DFT results

compound & symmetry & case & theory & calculated VBM–CBM gap [eV] & experimental value \\
\hline
Li$_7$I$_8$ & C2/m & - & DFT-HSE06 & 2.55 & - \\
Lu & P63/mmc & +0.75% uniaxial strain along [11-20] & DFT-HSE06 & 0.00 & unstrained Lu (P63/mmc): band gap = 0 eV (a metal, no gap) \\
In2CS & P-4m2 & - & HISS & 1.48 & - \\
Ag4SiGeS6 & Cm & - & DFT-HSE06 & 1.11 & - \\
CaPtBi$_2$ & P$\bar{6}$m2 & - & DFT-HSE06 & 0.00 & - \\
NaSeO$_4$ & P$\bar{1}$ & at the lattice parameters of NaSO$_4$ & DFT-HSE06 & 5.68 & - \\
Sr$_4$ZnRe$_2$O$_{12}$ & R$\bar{3}$m & - & DFT-HSE06 & 3.28 & - \\
Y$_2$AlInO$_6$ & Cm & - & DFT-HSE06 & 4.34 & - \\
gamma-Ge$_3$N$_4$ & Fd$\bar{3}$m & - & HISS & 4.04 & - \\
Ti2NbIn & P4/mmm & - & DFT-r2SCAN & 0.00 & - \\
InF$_3$ & Im$\bar{3}$ & - & DFT-r2SCAN & 5.12 & InF3 (R-3c): band gap = 8.2 eV \\
NaSrBi & P$\bar{6}$2m & - & sX-LDA & 0.42 & - \\